When thulium orthoferrite (TmFeO<sub>3</sub>) (Pnma) is calculated with r2SCAN, the Neel temperature without 4f moments is 608 K, the mean field temperature without 4f moments is 830 K, the Curie Weiss temperature without 4f moments is -778 K, the magnon bandwidth is 95 meV and the fastest magnon speed is 33 km/s. When it is measured, the highest magnon energy is 60 meV (roughly, at 7 K, by inelastic neutron scattering, on a single crystal).